NiIrP (P4/nmm, No. 129)
functional: r2SCAN
remark: without LO-TO splitting
highest Γ-point phonon frequency: 506 cm⁻¹

GaBaO3 (Pm-3m, No. 221)
functional: MACE-MPA-0 (machine-learned potential)
remark: without LO-TO splitting
highest Γ-point phonon frequency: 442 cm⁻¹

GaZn2AgBa (Imm2, No. 44), at 1 GPa
functional: r2SCAN
remark: without LO-TO splitting
highest Γ-point phonon frequency: 176 cm⁻¹

Au2ScHgSi2 (P-6m2, No. 187), +3% biaxial strain in the (0001) plane
functional: PBEsol
remark: without LO-TO splitting
highest Γ-point phonon frequency: 293 cm⁻¹

PbZn3Hg2S5Se (Cm)
functional: r2SCAN
remark: without LO-TO splitting
highest Γ-point phonon frequency: 334 cm⁻¹

CuIrSc2 (Fm-3m, No. 225), +1.6% biaxial strain in the (110) plane
functional: r2SCAN
remark: without LO-TO splitting
highest Γ-point phonon frequency: 270 cm⁻¹

Cu2TlCsF4 (I222, No. 23)
functional: PET-MAD-S 1.6+D3(BJ) (machine-learned potential)
remark: without LO-TO splitting
highest Γ-point phonon frequency: 573 cm⁻¹

3R-TaS2
functional: optPBE-vdW
remark: without LO-TO splitting
highest Γ-point phonon frequency: 386 cm⁻¹
experiment: TaS2 (2H, P63/mmc): highest zone-centre phonon = 404 cm⁻¹ (single crystal, 300 K, Raman spectroscopy)

CuMo2C (P6_3/mmc, No. 194)
functional: PBEsol
remark: without LO-TO splitting
highest Γ-point phonon frequency: 667 cm⁻¹

Ca3MgFe2C6O18 (P-1, No. 2)
functional: r2SCAN+U
remark: without LO-TO splitting
highest Γ-point phonon frequency: 1449 cm⁻¹

AlPt6Zr (P4/mmm, No. 123)
functional: PBEsol
remark: without LO-TO splitting
highest Γ-point phonon frequency: 252 cm⁻¹

Al2Ni2La (P4/nmm, No. 129)
functional: SevenNet-0 (machine-learned potential)
remark: without LO-TO splitting
highest Γ-point phonon frequency: 322 cm⁻¹

SnBrCl (Pnma, No. 62)
functional: r2SCAN+rVV10
remark: without LO-TO splitting
highest Γ-point phonon frequency: 222 cm⁻¹

GaInAs2 (P3m1, No. 156)
functional: PBEsol
remark: without LO-TO splitting
highest Γ-point phonon frequency: 257 cm⁻¹

Bi3SbSe3 (P2_1/m, No. 11)
functional: r2SCAN+rVV10
remark: has imaginary modes; without LO-TO splitting
highest Γ-point phonon frequency: 177 cm⁻¹

Zn6S5Te (Cm, No. 8), +2% uniaxial strain along [010], other dimensions held
functional: PBEsol
remark: without LO-TO splitting
highest Γ-point phonon frequency: 329 cm⁻¹

AlGaIn2P3Sb (Cm, No. 8), +2% biaxial strain in the (001) plane, other dimensions held
functional: PET-OMAD-S (machine-learned potential)
remark: without LO-TO splitting
highest Γ-point phonon frequency: 358 cm⁻¹

Zr2AlSiGe (Imm2)
functional: r2SCAN
remark: without LO-TO splitting
highest Γ-point phonon frequency: 414 cm⁻¹

CaZn2As2 (P-3m1), -2% biaxial strain in the (0001) plane
functional: PBEsol
remark: without LO-TO splitting
highest Γ-point phonon frequency: 219 cm⁻¹

Zn2HgTe3 (P3m1, No. 156), +3.6% shear strain between [1-100] and [11-20]
functional: PET-OMAD-S (machine-learned potential)
remark: without LO-TO splitting
highest Γ-point phonon frequency: 184 cm⁻¹

Zn2Cd3STe4 (Cm, No. 8), -1.2% biaxial strain in the (010) plane
functional: Stillinger-Weber (force field)
remark: without LO-TO splitting
highest Γ-point phonon frequency: 405 cm⁻¹

ZnAuRuZr (Pmmm, No. 47)
functional: PBEsol
remark: without LO-TO splitting
highest Γ-point phonon frequency: 217 cm⁻¹

Y2FeNiGe4 (Amm2)
functional: PBEsol
remark: without LO-TO splitting
highest Γ-point phonon frequency: 336 cm⁻¹

ScGeNO2 (I2_12_12_1, No. 24)
functional: MACE-MPA-0 (machine-learned potential)
remark: without LO-TO splitting
highest Γ-point phonon frequency: 787 cm⁻¹